When Gd3Ni8Sn4 [P63mc, no. 186] is calculated with DFT (r2SCAN), the ΔH_f is -0.44 eV per atom.
We ran DFT (r2SCAN) on V2Ir3Pt3 [Pm, no. 6] and found that its ΔH_f is -0.47 eV per atom.
We ran MS2 on linnaeite (Co3S4) and found that its ΔH_f is -0.60 eV per atom. Experiment gives it a formation enthalpy of -0.5145 eV/atom (linnaeite, 298 K).
We ran DFT (r2SCAN) on ZrZn2Al [P4/mmm, no. 123] and found that its ΔH_f is -0.43 eV per atom.
We ran DFT-PBEsol on PdCu [R-3m, no. 166] and found that its ΔH_f is -0.08 eV per atom. Experiment gives PdCu (Pm-3m) a formation enthalpy of -25.3 kJ/mol.
We ran DFT (r2SCAN) on Ba2Al6O11 [Pnnm, no. 58] and found that its ΔH_f is -3.33 eV per atom.
When Gd2PbAt2 [P-3m1] is calculated with r²SCAN+rVV10, the ΔH_f is -1.07 eV per atom.
We ran DFT-PBEsol on CrHfF6 [I4/mmm, no. 139] (spins ferromagnetic) and found that its ΔH_f is -3.19 eV per atom.
We ran PET-OMat-S (machine-learned potential) on Gd3Ni3AlGa2 [Amm2, no. 38] and found that its ΔH_f is -0.61 eV per atom.
When NaBi3Ge2As6O24 [P-3, no. 147] is calculated with hybrid DFT (HSE06), the ΔH_f is -1.38 eV per atom.
We ran r²SCAN+U on InMoO4 [Cmmm, no. 65] and found that its ΔH_f is -1.96 eV per atom.
When Sr2Mg7As6 [P-31m] is calculated with DFT (r2SCAN), the ΔH_f is -1.00 eV per atom.